Simulation summary

barium titanium sulfide (Ba3TiS5) (I4/mcm, tetragonal), Cr(Ti) defect | r2SCAN+rVV10 with HSE06 band edges | charge-state transition level (+1/0) referenced to the VBM 0.20 eV | charge-state transition level (+1/0) under the CBM 2.00 eV | charge-state transition level (0/−1) referenced to the VBM 1.35 eV | charge-state transition level (0/−1) under the CBM 0.85 eV | charge-state transition level (−1/−2) referenced to the VBM 2.16 eV | charge-state transition level (−1/−2) under the CBM 0.05 eV
barium palladium tin selenide (BaPd2SnSe4) (I-42m, tetragonal) | r2SCAN+rVV10 | number of electrons in occupied 5p states per Ba atom 6.0 | occupied Ba 5p band centre relative to EF -13.10 eV | number of electrons in occupied 4d states per Pd atom 9.2 | occupied Pd 4d band centre relative to EF -2.34 eV | number of electrons in occupied 5s states per Sn atom 1.4 | occupied Sn 5s band centre relative to EF -8.16 eV
V-Al compound VAl10 (Fd-3m, cubic), (100) surface plane, terminated by 2 Al over 4 Al | r2SCAN | work function Φ 4.6 eV
zirconium nitride (Zr4N) (Cmce, orthorhombic) | PET-OMat-S (machine-learned potential) | bulk modulus B0 113 GPa
Pt-Be-Zn compound Pt2Be2Zn (P4/mbm, tetragonal) | revTPSS | E_f -0.6 eV per atom
La6P2NS3 (C2/m, monoclinic) | r2SCAN+rVV10 | number of electrons in occupied 5d states per La atom 1.8 | occupied La 5d band centre relative to EF -2.88 eV | number of electrons in occupied 4f states per La atom 0.2 | occupied La 4f band centre relative to EF -2.47 eV | number of electrons in occupied 3p states per P atom 3.7 | occupied P 3p band centre relative to EF -2.51 eV
C4H5BrAtN3 (P-1, triclinic) | rVV10 (remark: doubtful) | electron band mass 5.02 m_e
Hf2PdPtSn2 (Pm) | r2SCAN | calculated smallest direct gap 0.73 eV | calculated band-gap energy (incl. SOC) 0.60 eV
Y4Ir3Ge (Pmm2) | r2SCAN | ε1 at 633 nm -2.0 | ε2 at 633 nm 25
magnesium zirconium selenide (MgZrSe2) (P63/mmc, hexagonal) | PBEsol | C13 65.80 GPa | C33 166.8 GPa | C44 65.18 GPa | VRH Poisson's ratio 0.253 | polycrystalline P-wave velocity 5.295 km/s | transverse elastic wave velocity in the polycrystal 3.046 km/s
CdSnPAs (I212121, orthorhombic), biaxially strained by -1% in the (100) plane | N12 (remark: without LO-TO splitting) | highest phonon wavenumber at q = 0 (without LO–TO splitting) 331 cm⁻¹
In5P2As2Sb (Imm2, orthorhombic) | PBEsol | θD^el 245.5 K
magnesium iridium boride (Mg3Ir8B6) (Fmmm, orthorhombic) | r2SCAN | ε1 at 633 nm 3.2 | ε2 at 633 nm 19
tetragonal MgF2, (110) surface plane, terminated by F over Mg2F2, from the bulk band edges | r2SCAN | surface ionization potential (IP) 10.3 eV
Au-Zn compound Au3Zn (P63/mmc, hexagonal) | HSE06 | E_f -0.2 eV per atom
Cd4HfGeO8 (C2/m) | SevenNet-l3i5 (machine-learned potential) | E_f -1.7 eV per atom
CsCaErBr6 (P312) | r2SCAN+rVV10 | mean Bader effective charge QB of Cs 0.88 e | mean Bader effective charge QB of Ca 1.56 e | mean Bader effective charge QB of Er 2.04 e | mean Bader effective charge QB of Br -0.75 e
Y2AsSe (R-3m, rhombohedral) | r2SCAN | 400–700 nm absorption cross section per volume of a sphere in water in the small-particle limit 7.8 μm²/μm³ | 700–1350 nm absorption cross section per volume of a sphere in water in the small-particle limit 28 μm²/μm³
AuSc on a-SiO2 | r2SCAN with HSE06 band edges (remark: a learned potential made the glass; doubtful) | EF − Ev at the interface 5.771 eV
Ca2VInAl2S8 (P-42m, tetragonal) | PBEsol | C44 9.96 GPa | largest local magnetic moment (spin contribution) 1.717 μ_B | VRH Poisson's ratio 0.313 | polycrystalline P-wave velocity 4.651 km/s | transverse elastic wave velocity in the polycrystal 2.426 km/s | θD^el 288.1 K
CaF2(111) on a RbO(011) substrate | r2SCAN+rVV10 | interface separation energy 0.172 J/m^2 | minimum distance across the interface d_min 2.93 Å | interface dipole barrier 0.412 eV
Y-Mn-Al-Pb compound Y3MnAl3Pb2 (P-62m, hexagonal) | PBEsol+DMFT | largest long-lived d-shell local moment in the paramagnetic state 2.452 μ_B | maximum instantaneous local moment of a d shell 2.904 μ_B
zinc hafnium nitride (ZnHfN2) (R-3m, rhombohedral) | LDA | mean atomic volume 13 Å^3/atom
Mn3NP (Cmcm, orthorhombic), spins antiparallel between neighbouring (100) planes | r2SCAN | theoretical density 5.773 g cm⁻³ | average nearest-neighbor distance 2.119 Å
In3GaAsSb3 (Pm, monoclinic) | PBEsol | mean atomic volume 31 Å^3/atom
neodymium sulfide (NdS2) (P21/c, monoclinic) | r2SCAN shifted to the HSE06 gap | refractive index in the long-wavelength limit 2.79 | high-frequency dielectric constant 7.80 | optical constant n at 589 nm 3.07 | long-wavelength birefringence 0.339 | birefringence value (Δn) at λ = 589 nm 0.523 | direct absorption onset at α = 1 μm⁻¹ 2.56 eV
La3NbO4Se2F2 (Pnma, orthorhombic), V(O) defect, 4c site at fractional coordinates (0.28, 0.25, 0.4), growth optimized for forming this defect | r2SCAN with HSE06 band edges (remark: further charges may be stable; By its imaginary polar vibration the perfect crystal would distort at 0 K, and these numbers are for the undistorted form) | formation energy (charge +2, Fermi level at VBM) -1.43 eV | formation energy (charge +1, Fermi level at VBM) 0.04 eV | formation energy (charge 0, Fermi level at VBM) 1.94 eV
titanium cobalt germanide (TiCoGe) (Pnma, orthorhombic) | r2SCAN | μ_0M_s 0.24 T | DOS spin polarization at EF -7 %
iron chromium selenide (FeCr2Se4) (C2/m, monoclinic), (010) surface plane, slab thickness = 7.2 Å | r2SCAN | DOS within ~0.2 eV of EF 0.258 states/eV per atom | spin polarization near EF 68.39 % | largest local magnetic moment (spin contribution) 3.401 μ_B
Mn3Al2Si3O12 (Ia-3d, cubic) | HSE06 | C33 303 GPa | C44 91.7 GPa | C66 91.7 GPa [measured: C44 = 95 GPa (295 K, Brillouin scattering)]
zinc rhodium fluoride (ZnRhF5) (C2/c, monoclinic) | HSE06 | high-frequency dielectric constant 2.77 | index of refraction 1.66 | birefringence Δn 0.027 | reflectivity below the band gap 0.062 | high-frequency polarizability α∞ 7.77 Å³ per formula unit
Sr2ZnGeSi2 (P63/mmc, hexagonal) | r2SCAN | modulus of rigidity 30.7 GPa | Young's modulus of elasticity 77.4 GPa | Poisson ratio 0.26 | theoretical density 4.30 g cm⁻³ | bulk modulus (K) 53.0 GPa | universal anisotropy index A^U 0.57